Computed values

compound; space group; case; functional; calculated paramagnetic-phase band gap from dynamical mean-field theory [eV]; mass renormalisation factor within DMFT; coefficient of the T-linear electronic heat capacity per formula unit in DMFT [mJ/(mol K²)]; max. long-lived local moment m_z (DMFT, PM phase) [Bohr magnetons]; largest DMFT instantaneous on-site magnetic moment (z component) [Bohr magnetons]; lab value
Co2KAs2; I4/mmm, no. 139; double counting: fixed, kelvin: 600; PBEsol+DMFT at 600 K with a fixed double counting, paramagnetic; 0.0; 1.3; 6.4; 0.1; 1.43; Co2KAs2 (I4/mmm): band gap 0 eV (a metal, no gap), Sommerfeld coefficient 6.9 mJ/(mol K²) (below 5 K, from the heat capacity, on a single crystal)
NiBaS2; P4/nmm, no. 129; double counting: fixed, kelvin: 600; PBEsol+DMFT at 600 K with a fixed double counting, paramagnetic; 0.0; 1.6; 7.7; 0.3; 1.11; NiBaS2 (P4/nmm): Sommerfeld coefficient 2.148 mJ/(mol K²) (below 8 K, by relaxation calorimetry, on single crystals)